First-principles data

Calculations on Ca1 Li4 Mg2 N6 Si2 (P-1) with an estimate of Ce³⁺'s light (PBEsol ΔSCF and a learned potential's force constants, scaled to measurement) yield an estimated energy of Ce³⁺'s 5d-4f emission of 1.72 eV.

With an estimate of Ce³⁺'s light (PBEsol ΔSCF and a learned potential's force constants, scaled to measurement), we obtain for Li2SrAl2O2N2 (P42/m) an estimated energy of Ce³⁺'s 5d-4f emission of 2.47 eV.

Calculations on Ba2 C4 K1 N8 Y1 (P422) with an estimate of Ce³⁺'s light (PBEsol ΔSCF and a learned potential's force constants, scaled to measurement) yield an estimated energy of Ce³⁺'s 5d-4f emission of 2.15 eV.